First-principles data

We ran DFT (r2SCAN) on Ni3In7 and found that its volume change relative to the constituent elements is -10.2 %, its formation enthalpy ΔH_f is -176 kJ/mol, its energy relative to competing phases is -15 kJ/mol, its elastic modulus is 129 GPa, its bulk modulus B is 88 GPa and its modulus of rigidity (G) is 52 GPa.
When Ca₂MnNbO₆ [#14] is calculated with DFT (r2SCAN), the energy above the convex hull is 9 meV/atom, the cohesive energy of the solid is 6.05 eV/atom, the DOS at the Fermi level is 0.03 per eV per atom, the bare electronic specific heat coefficient γ is 0.7 mJ/(mol K²) and the mass per unit volume is 4.63 g cm⁻³.
When MoCrNi₂ [#123] is calculated with DFT (r2SCAN), the energy above the convex hull is 104 meV/atom, the cohesive energy of the solid is 4.54 eV/atom, the DOS at the Fermi level is 0.54 per eV per atom, the bare electronic specific heat coefficient γ is 5.08 mJ/(mol K²) and the mass per unit volume is 9.07 g cm⁻³.
When BaCa₃Cu [#221] is calculated with DFT (r2SCAN), the energy above the convex hull is 41 meV/atom, the cohesive energy of the solid is 2.45 eV/atom, the DOS at the Fermi level is 0.66 per eV per atom, the bare electronic specific heat coefficient γ is 7.80 mJ/(mol K²) and the mass per unit volume is 2.67 g cm⁻³.
We ran r2SCAN+rVV10 on Mg4TeSe2S [P-4m2] and found that its C_V at 50 K is 54.4 J/(mol K), its C_V at 100 K is 109.6 J/(mol K), its C_V at 200 K is 164.8 J/(mol K), its C_V at 298 K is 182.4 J/(mol K), its C_V at 600 K is 195.2 J/(mol K) and its C_V at 1000 K is 197.6 J/(mol K).
When TmCo₃B₂ [#191] is calculated with DFT (r2SCAN), the energy above the convex hull is 8 meV/atom, the DOS at the Fermi level is 0.34 per eV per atom, the bare electronic specific heat coefficient γ is 4.80 mJ/(mol K²), the mass per unit volume is 9.69 g cm⁻³ and the total mag. moment w/o 4f contribution is 0.27 μB per formula unit.
When BaAl₂SiS₆ [#1] is calculated with DFT (r2SCAN), the C_V at 50 K is 56 J/(mol K), the C_V at 100 K is 114 J/(mol K), the C_V at 200 K is 181 J/(mol K), the C_V at 298 K is 211 J/(mol K), the C_V at 600 K is 238 J/(mol K) and the C_V at 1000 K is 245 J/(mol K).
We ran DFT (r2SCAN) on Hf2V2C3 [C2/m] and found that its energy above the convex hull is 25 meV/atom, its cohesive energy of the solid is 7.26 eV/atom, its DOS at the Fermi level is 0.37 per eV per atom, its bare electronic specific heat coefficient γ is 6.09 mJ/(mol K²), its mass per unit volume is 9.73 g cm⁻³ and its ΔE_f with SOC is -0.840 eV/atom.
When Mg₂Ta₂O₇ [#2] is calculated with DFT (r2SCAN), the S_vib at 50 K is 16 J/(mol K), the S_vib at 100 K is 54 J/(mol K), the S_vib at 200 K is 136 J/(mol K), the S_vib at 298 K is 208 J/(mol K), the S_vib at 600 K is 368 J/(mol K) and the S_vib at 1000 K is 502 J/(mol K).
When CaLa₃Te₄ [#65] is calculated with r2SCAN+rVV10, the energy above the convex hull is 25 meV/atom, the cohesive energy of the solid is 4.95 eV/atom, the DOS at the Fermi level is 0.54 per eV per atom, the bare electronic specific heat coefficient γ is 10.24 mJ/(mol K²), the mass per unit volume is 6.04 g cm⁻³ and the ΔE_f with SOC is -1.831 eV/atom.
We ran PBEsol+DMFT on Pd₄Au₃Al [#69] and found that its electronic specific heat coefficient is 4.024 mJ/(mol K²).
When MnAu₄Zn₃ [#123] is calculated with DFT (r2SCAN), the energy above the convex hull is 11 meV/atom, the cohesive energy of the solid is 2.92 eV/atom, the DOS at the Fermi level is 0.29 per eV per atom, the bare electronic specific heat coefficient γ is 5.36 mJ/(mol K²), the mass per unit volume is 13.61 g cm⁻³ and the ΔE_f with SOC is -0.258 eV/atom.
Experimentally, La3Ni2B2N3 (I4/mmm) has a Sommerfeld coefficient of 26 mJ/(mol K²) (roughly, with some nitrogen vacancies, from the low-temperature heat capacity, on a polycrystal). We ran r2SCAN with the coupling to phonons on La₃Ni₂B₂N₃ [#139] and found that its electronic heat capacity coefficient γ_el (r2SCAN functional) is 11.96 mJ/(mol K²).
When RuRh4Pt7 [P-3m1] is calculated with DFT (r2SCAN), the energy above the convex hull is 40 meV/atom, the cohesive energy of the solid is 5.64 eV/atom, the DOS at the Fermi level is 1.51 per eV per atom, the bare electronic specific heat coefficient γ is 42.7 mJ/(mol K²), the mass per unit volume is 17.76 g cm⁻³ and the ΔE_f with SOC is 0.007 eV/atom.
We ran PBEsol+DMFT on Nb₄Ti₃Mo₂ [#164] and found that its electronic specific heat coefficient is 35.901 mJ/(mol K²).
When Pd4Pt2Ag [R-3m] is calculated with DFT (r2SCAN), the energy above the convex hull is 22 meV/atom, the cohesive energy of the solid is 4.41 eV/atom, the DOS at the Fermi level is 1.32 per eV per atom, the bare electronic specific heat coefficient γ is 21.70 mJ/(mol K²), the mass per unit volume is 14.33 g cm⁻³ and the ΔE_f with SOC is -0.033 eV/atom.